Calculated properties

1. Cu₂CdSiSe₂S₂ (C2): r2SCAN clamped-ion dielectric permittivity ε(∞) 7.55, phonon contribution to the static permittivity 2.77, refraction index 2.75, Δn 0.054, normal-incidence reflectance below the band gap 0.218, electronic part of the polarisability (αel) 27.1 Å³ per formula unit
2. LaAgO₃ (Pbcm): r2SCAN clamped-ion dielectric permittivity ε(∞) 6.04, phonon contribution to the static permittivity 8.38, refraction index 2.46, Δn 0.597, normal-incidence reflectance below the band gap 0.178, electronic part of the polarisability (αel) 11.2 Å³ per formula unit
3. GaPOS₃ (P1): r2SCAN clamped-ion dielectric permittivity ε(∞) 4.41, phonon contribution to the static permittivity 2.72, refraction index 2.10, Δn 0.270, normal-incidence reflectance below the band gap 0.126, electronic part of the polarisability (αel) 16.1 Å³ per formula unit
4. La₃AlSe₆ (Cmc2₁): r2SCAN and r2SCAN+rVV10 clamped-ion dielectric permittivity ε(∞) 6.31, phonon contribution to the static permittivity 6.69, refraction index 2.51, Δn 0.053, normal-incidence reflectance below the band gap 0.185, electronic part of the polarisability (αel) 44.5 Å³ per formula unit
5. BaRuTeO₆ (P312): HSE06 clamped-ion dielectric permittivity ε(∞) 3.89, refraction index 1.97, Δn 0.327, normal-incidence reflectance below the band gap 0.107, electronic part of the polarisability (αel) 16.2 Å³ per formula unit
6. Mg₄CdSe₅ (P3m1): HSE06 clamped-ion dielectric permittivity ε(∞) 4.55, refraction index 2.13, Δn 0.015, normal-incidence reflectance below the band gap 0.131, electronic part of the polarisability (αel) 34.3 Å³ per formula unit
7. Fe₂P₂O₇ (P2₁/c): HSE06 clamped-ion dielectric permittivity ε(∞) 3.00, refraction index 1.73, Δn 0.020, normal-incidence reflectance below the band gap 0.072, electronic part of the polarisability (αel) 11.7 Å³ per formula unit
8. Ag₂P₂O₅F₂ (C2/c): r2SCAN and r2SCAN+rVV10 clamped-ion dielectric permittivity ε(∞) 2.82, phonon contribution to the static permittivity 3.08, refraction index 1.68, Δn 0.084, normal-incidence reflectance below the band gap 0.064, electronic part of the polarisability (αel) 12.9 Å³ per formula unit
9. SrInAsO (P63mc): r2SCAN clamped-ion dielectric permittivity ε(∞) 6.94, phonon contribution to the static permittivity 6.03, refraction index 2.63, Δn 0.570, normal-incidence reflectance below the band gap 0.202, electronic part of the polarisability (αel) 14.7 Å³ per formula unit
10. Sr₂MgP₂ (Cmc2₁): HSE06 clamped-ion dielectric permittivity ε(∞) 6.75, refraction index 2.60, Δn 0.044, normal-incidence reflectance below the band gap 0.197, electronic part of the polarisability (αel) 20.9 Å³ per formula unit
11. orthorhombic TmFeO₃: BLYP clamped-ion dielectric permittivity ε(∞) 12.4
12. In₂SeS₂ (I4₁md): HSE06 clamped-ion dielectric permittivity ε(∞) 4.65, refraction index 2.16, Δn 0.048, normal-incidence reflectance below the band gap 0.134, electronic part of the polarisability (αel) 19.8 Å³ per formula unit
13. Mg₄SnGe (R3̄m): HSE06 clamped-ion dielectric permittivity ε(∞) 14.9, refraction index 3.86, Δn 0.022, normal-incidence reflectance below the band gap 0.346, electronic part of the polarisability (αel) 27.8 Å³ per formula unit
14. LaGaO₃ (Pnma): r2SCAN (remark: a coarse k-mesh leaves it low) relative permittivity (electronic part) 4.6
15. perovskite TmVO₃: HSE06 clamped-ion dielectric permittivity ε(∞) 4.64, refraction index 2.15, Δn 0.067, normal-incidence reflectance below the band gap 0.134, electronic part of the polarisability (αel) 7.12 Å³ per formula unit
16. CuI (P-3m1): HSE06 clamped-ion dielectric permittivity ε(∞) 4.95, refraction index 2.22, Δn 0.083, normal-incidence reflectance below the band gap 0.144, electronic part of the polarisability (αel) 7.10 Å³ per formula unit [experiment: CuI (F-43m): electronic permittivity 4.84; CuI (marshite, F-43m): refractive index 2.346 (at 589 nm, natural crystal)]